Al2SiO5 (Pnnm): theory against experiment

Grüneisen parameter at 300 K. In the lab it is 1.283 (andalusite, 298 K). Calculations give 1.01 with a learned potential, quasi-harmonic to first order, on a structure that the potential relaxed and DFT didn't.

Heat capacity at 300 K. Experiment gives 122.6 J/(mol K) (heat capacity, andalusite, 298 K, smoothed by fit to calorimetric data) and 122.7 J/(mol K) (heat capacity, andalusite, single crystal, 298 K). Calculations give 122.4 J/(K mol Al2SiO5) with a learned potential, quasi-harmonic to first order, at constant pressure, on a structure that the potential relaxed and DFT didn't.

Thermal expansion at 300 K. In the lab it is 6.2 10⁻⁶/K (andalusite, 293 to 1273 K) and 8.5 10⁻⁶/K (300 to 1273 K, powder XRD). Calculations give 5.1 10⁻⁶/K with a learned potential, quasi-harmonic to first order, on a structure that the potential relaxed and DFT didn't.

Lattice thermal conductivity at 300 K. Measurements give 7.58 W/(m K) (thermal conductivity, andalusite, 293 K), 6.57 W/(m K) (thermal conductivity, polycrystal, 303 K, steady-state) and 7.57 W/(m K) (thermal conductivity, andalusite, 298 K, natural). Calculations give 10.78 W/(m K) with Boltzmann equation in PET-OMAD, on a structure that the potential relaxed and DFT didn't, by the Boltzmann equation in a learned potential and 10.54 W/(m K) with Boltzmann equation in PET-MAD, on a structure that the potential relaxed and DFT didn't, by the Boltzmann equation in a learned potential.